{"formula": "rhombohedral TiSe₂ (titanium(IV) selenide)", "sg": "R-3m, rhombohedral", "xc": "HSE12s", "calculated band gap [eV]": 0.00, "observed": "TiSe2 (1T, normal state (1x1x1), P-3m1): band gap = 0.08 eV (300 K, ARPES)"}
{"formula": "Mg2Cd2S3Se", "sg": "Cmm2", "xc": "MN12-SX", "calculated band gap [eV]": 2.78}
{"formula": "trigonal GeSi₃O₈", "sg": "P3₂21, trigonal", "xc": "HSE", "calculated band gap [eV]": 6.97}
{"formula": "monoclinic Sr₄BiO₁₃P₃", "sg": "P2₁/m, monoclinic", "xc": "HSE", "calculated band gap [eV]": 5.53}
{"formula": "cubic PaAlBa₂O₆", "sg": "Fm-3m, cubic", "xc": "HSE", "calculated band gap [eV]": 5.13}
{"formula": "BiSb2", "sg": "P-3m1", "xc": "HSE06 with spin-orbit coupling", "calculated band gap [eV]": 0.00}
{"formula": "monoclinic AlCu₄Co₂", "sg": "C2/m, monoclinic", "case": "(001) in-plane biaxial strain of -1%", "xc": "GGA-PBEsol", "calculated band gap [eV]": 0.00}
{"formula": "triclinic In₂SiSeS₂", "sg": "P-1, triclinic", "xc": "HSE", "calculated band gap [eV]": 1.70}
{"formula": "triclinic FeTe₆O₁₃", "sg": "P-1, triclinic", "xc": "HSE", "calculated band gap [eV]": 2.57}
{"formula": "rhombohedral Al₆InP₇", "sg": "R3m, rhombohedral", "case": "[11-20] axis strained uniaxially by +1%", "xc": "HSE", "calculated band gap [eV]": 1.69}
{"formula": "orthorhombic CrSeBr (chromium selenide bromide)", "sg": "Pmmn, orthorhombic", "xc": "HSE", "calculated band gap [eV]": 1.06}
{"formula": "tetragonal MgLiFrPo₂", "sg": "I-4m2, tetragonal", "xc": "HSE", "calculated band gap [eV]": 2.10}
{"formula": "monoclinic Cu₁₅Y₃Gd₂Ba₁₀O₃₅", "sg": "P2/m, monoclinic", "xc": "HSE", "calculated band gap [eV]": 0.00}
{"formula": "ZnAlAsSe", "sg": "R3m", "xc": "r²SCAN", "calculated band gap [eV]": 2.00}
{"formula": "orthorhombic VSc₃O₄Cl₄", "sg": "Fmm2, orthorhombic", "xc": "LDA+U", "calculated band gap [eV]": 2.01}
{"formula": "monoclinic HfLuF₇", "sg": "P2₁, monoclinic", "xc": "r²SCAN", "calculated band gap [eV]": 7.28}